Computed values

* SrCaNF (space group R3m), Sr on Ca's site, in the growth that favours it most: r2SCAN with HSE06 band edges formation energy E<sub>f</sub> of the defect with charge 0 for a Fermi level at the top of the valence band -0.02 eV, formation energy E<sub>f</sub> of the defect with charge -1 for a Fermi level at the top of the valence band 3.01 eV, formation energy E<sub>f</sub> of the defect with charge -2 for a Fermi level at the top of the valence band 5.86 eV
* tetragonal MgZnS<sub>2</sub> (space group I-42d), for T = 300 K: r2SCAN meta-GGA κ<sub>L</sub> along a in a single 100 nm grain 6.0 W/m·K, lattice thermal conductivity along the b axis within a single 100 nm grain 6.0 W/m·K, phonon thermal conductivity in the c direction inside one 100 nm grain 6.2 W/m·K
* (131) orthorhombic Fe<sub>2</sub>Ni surface (space group Cmcm), Fe<sub>2</sub>Ni termination above Fe<sub>2</sub>Ni: r2SCAN meta-GGA electron work function 4.76 eV
* litharge (PbO), uniaxial strain ε = -2% along [110]: DFT-LDA mean atomic volume 18.7 Å³/atom; vs experiment: unstrained PbO (P4/nmm): volume 19.83 Å³/atom (295 K, diffraction)